Calculated properties

Bi$_3$InTe$_6$ (Cm), antimony incorporated on the tellurium sublattice (site 6 of 6), 1 in 18
functional: LDA
calculated widest gap near the Fermi level: 0.258 eV
calculated gap between filled and empty levels: 0.000 eV

BaAl$_4$O$_7$ (Pmn2$_1$), gallium incorporated on the aluminum sublattice (site 2 of 2), 12.5% Ga
functional: evGW0@r²SCAN
calculated widest gap near the Fermi level: 6.984 eV
calculated gap between filled and empty levels: 6.984 eV

ordered GaP$_{0.375}$As$_{0.625}$ (P2), neutral arsenic-site vacancy (site 2 of 3), 32-atom cell
functional: HSE06
calculated widest gap near the Fermi level: 0.801 eV
calculated gap between filled and empty levels: 0.000 eV

CoB2SnO6 (R-3), N substituting for O, 1 in 18
functional: GW (G0W0@r²SCAN)
remark: doubtful
calculated widest gap near the Fermi level: 2.422 eV

MgCdZn$_2$Se$_4$ (P3m1), neutral magnesium-on-cadmium antisite defect, 32-atom cell
functional: r²SCAN+D3(BJ)
calculated widest gap near the Fermi level: 1.876 eV
calculated gap between filled and empty levels: 1.876 eV

Al7As2Sb5 (P1)
functional: r²SCAN+D3(BJ)-ATM
calculated widest gap near the Fermi level: 0.814 eV
calculated gap between filled and empty levels: 0.814 eV

Cs2Li3GaO4 (Ibam), Ni substituting for Li (site 2 of 2), 1 in 12
functional: RS-DDH
calculated widest gap near the Fermi level: 3.959 eV
calculated gap between filled and empty levels: 3.959 eV
net spin moment of the cell: 1 μB
largest spin moment on one atom: 0.951 μB

Mg$_2$PbMnO$_6$ (R3)
functional: HSE06
calculated widest gap near the Fermi level: 2.750 eV
calculated gap between filled and empty levels: 2.750 eV
largest spin moment on one atom: 2.796 μB

K$_2$CdPbO$_4$ (P2/m), neutral lead-site vacancy, 32-atom cell
functional: r²SCAN+rVV10
calculated widest gap near the Fermi level: 1.256 eV
calculated gap between filled and empty levels: 0.113 eV

CdZn$_2$Te$_3$ (Cm)
functional: HSE06
calculated widest gap near the Fermi level: 1.893 eV
calculated gap between filled and empty levels: 1.893 eV

Cd$_2$HgZn$_5$S$_8$ (Cm)
functional: r²SCAN-L
calculated widest gap near the Fermi level: 1.531 eV
calculated gap between filled and empty levels: 1.531 eV

InGa$_2$Al$_5$N$_8$ (C222), neutral interstitial hydrogen, 32-atom cell
functional: N12
calculated widest gap near the Fermi level: 2.506 eV
calculated gap between filled and empty levels: 0.000 eV

MgP2 (P43212), Be substituting for Mg, 1 in 16
functional: PBEsol
calculated widest gap near the Fermi level: 1.200 eV
calculated gap between filled and empty levels: 1.200 eV

Mg$_{12}$W$_6$O$_{29}$N (Cm)
functional: PBE0
calculated widest gap near the Fermi level: 3.842 eV
calculated gap between filled and empty levels: 3.842 eV
largest spin moment on one atom: 0.655 μB

PoI$_4$ (polonium(IV) iodide) (C2/c), titanium incorporated on the polonium sublattice, 1 in 8
functional: DSH
calculated widest gap near the Fermi level: 2.675 eV
calculated gap between filled and empty levels: 2.675 eV

Ruddlesden-Popper Sr2TiO4 (I4/mmm), Ta substituting for Ti, 1 in 9
functional: HSE06
calculated widest gap near the Fermi level: 3.350 eV
calculated gap between filled and empty levels: 0.000 eV
measured: undoped Sr2TiO4 (I4/mmm): band gap = 3.25 eV (powder, photoelectrochemical photocurrent spectrum)

Sr2HgP2 (Cmc21), Te substituting for P (8-fold site), 1 in 12
functional: HSE06
calculated widest gap near the Fermi level: 0.980 eV
calculated gap between filled and empty levels: 0.000 eV

RbNaS (P4/nmm), platinum incorporated on the sodium sublattice, 1 in 8
functional: HSE06
remark: doubtful
calculated widest gap near the Fermi level: 1.445 eV

rhombohedral BiAlO$_3$ (R3c)
functional: DD-RSH-CAM
calculated widest gap near the Fermi level: 4.887 eV
calculated gap between filled and empty levels: 4.887 eV

InGa$_2$P$_2$Sb (Imm2), germanium incorporated on the phosphorus sublattice (next to 4 Ga), 1 in 10
functional: HSE06
calculated widest gap near the Fermi level: 0.540 eV
calculated gap between filled and empty levels: 0.000 eV

BaSrHgSn (F-43m), Si substituting for Sn, 1 in 8
functional: HSE06
calculated widest gap near the Fermi level: 0.462 eV
calculated gap between filled and empty levels: 0.462 eV

ordered Cd$_{0.2}$Zn$_{0.8}$Te (Cm), indium incorporated on the cadmium sublattice, 1 in 5
functional: PBEsol
calculated widest gap near the Fermi level: 0.906 eV
calculated gap between filled and empty levels: 0.000 eV

Cs$_3$PS$_3$ (R3m)
functional: PBEsol+D3
calculated widest gap near the Fermi level: 2.376 eV
calculated gap between filled and empty levels: 2.376 eV

ferroelectric lithium metaniobate (R3c), phosphorus incorporated on the oxygen sublattice, 1 in 24
functional: DD-r²SCANH
remark: doubtful
calculated widest gap near the Fermi level: 2.532 eV
measured: undoped LiNbO3 (R3c): optical gap = 3.9 eV (single crystal)

Mg2CdHgTe4 (P3m1)
functional: r²SCAN+D3(BJ)
calculated widest gap near the Fermi level: 0.957 eV
calculated gap between filled and empty levels: 0.957 eV

orthorhombic BeSiN2 (Pna21), Pd substituting for Be, 1 in 8
functional: r²SCAN
calculated widest gap near the Fermi level: 3.348 eV
calculated gap between filled and empty levels: 0.516 eV

CuAlTe$_2$ (copper aluminium ditelluride) (I$\bar{4}$2d)
functional: HSE06
calculated widest gap near the Fermi level: 2.186 eV
calculated gap between filled and empty levels: 2.186 eV
measured: band gap = 2.06 eV

ZrSe$_3$ (zirconium triselenide) (P2$_1$/m), ruthenium incorporated on the zirconium sublattice, 1 in 8
functional: HSE06
calculated widest gap near the Fermi level: 1.073 eV
calculated gap between filled and empty levels: 1.073 eV
measured: undoped ZrSe3 (ZrSe3 type, P21/m): optical gap = 1.25 eV

Cd$_4$Zn$_3$S$_6$Se (R3m), neutral sulfur-site vacancy (site 5 of 6), 42-atom cell
functional: HSE06
calculated widest gap near the Fermi level: 1.646 eV
calculated gap between filled and empty levels: 1.646 eV

Ag$_2$PbSnCl$_6$ (R3)
functional: HSE06
calculated widest gap near the Fermi level: 4.037 eV
calculated gap between filled and empty levels: 4.037 eV

ordered Sc$_{0.25}$Al$_{0.75}$N (Amm2), phosphorus incorporated on the nitrogen sublattice (next to 4 Al), 1 in 32
functional: GAM
calculated widest gap near the Fermi level: 2.606 eV
calculated gap between filled and empty levels: 2.606 eV

K$_4$Cu$_2$AsSb (Amm2), tellurium incorporated on the arsenic sublattice, 1 in 4
functional: LDA
calculated widest gap near the Fermi level: 0.654 eV
calculated gap between filled and empty levels: 0.000 eV